Formula	System	lab value	Method	Volume [Å³ per atom]
NiAs-type nickel sulphide	-1.6% axial strain in the [1-100] direction	unstrained NiS (P63/mmc): volume 13.71 Å³/atom (300 K, diffraction)	DFT-r2SCAN	13.1